{"compound": "LaYSeS", "space_group": "R3m", "system": "neutral selenium monovacancy, cell size N_atoms = 28", "method": "MS-PBEl", "density of states within about 0.4 eV of the Fermi level [states/eV per atom]": 0.475}
{"compound": "Fe5Sn2Si", "space_group": "Cmmm", "method": "vdW-DF-cx", "remark": "not the ground state", "density of states within about 0.4 eV of the Fermi level [states/eV per atom]": 1.038, "spin polarisation near the Fermi level [%]": 14.10, "largest spin moment on one atom [μB]": 2.492}
{"compound": "Cs2TaF4", "space_group": "Fmmm", "method": "r2SCAN+D3(BJ)", "density of states within about 0.4 eV of the Fermi level [states/eV per atom]": 0.751}
{"compound": "TaVMoRu", "space_group": "P4mm", "system": "titanium atom occupying a molybdenum lattice site, 1 of 8 replaced", "method": "SOGGA", "density of states within about 0.4 eV of the Fermi level [states/eV per atom]": 0.672}
{"compound": "L12 CrPt3", "method": "r²SCAN", "density of states within about 0.4 eV of the Fermi level [states/eV per atom]": 1.075, "spin polarisation near the Fermi level [%]": 51.16, "largest spin moment on one atom [μB]": 3.111, "lab value": "ordered moment 2.88 μB (for Cr, polarized neutron diffraction)"}
{"compound": "Mn3STe2", "space_group": "P3m1", "method": "r²SCAN", "density of states within about 0.4 eV of the Fermi level [states/eV per atom]": 0.317, "spin polarisation near the Fermi level [%]": -83.62, "largest spin moment on one atom [μB]": 4.490}
{"compound": "Ag7Cu3", "space_group": "R-3m", "method": "GGA-PBEsol", "density of states within about 0.4 eV of the Fermi level [states/eV per atom]": 0.283}
{"compound": "Ag7Cu2", "space_group": "P-3m1", "system": "platinum atom occupying a silver lattice site (site 2 of 4), 1 of 28 replaced", "method": "r²SCAN", "density of states within about 0.4 eV of the Fermi level [states/eV per atom]": 0.260}
{"compound": "LaRhSi", "space_group": "P213", "method": "LDA", "density of states within about 0.4 eV of the Fermi level [states/eV per atom]": 0.477}
{"compound": "TiPt4S4Se6", "space_group": "P3m1", "method": "SCAN", "density of states within about 0.4 eV of the Fermi level [states/eV per atom]": 0.183}
{"compound": "Pt2PdGe", "space_group": "Fmmm", "system": "neutral platinum monovacancy (13-fold site), cell size N_atoms = 32", "method": "r²SCAN", "density of states within about 0.4 eV of the Fermi level [states/eV per atom]": 0.359}
{"compound": "ordered BaMg0.5Zn0.5Ge", "space_group": "P-4m2", "method": "HSE12+SOC", "density of states within about 0.4 eV of the Fermi level [states/eV per atom]": 0.075, "energy of mixing from BaMgGe and BaZnGe in the P4/nmm structure [meV/atom]": 5.304}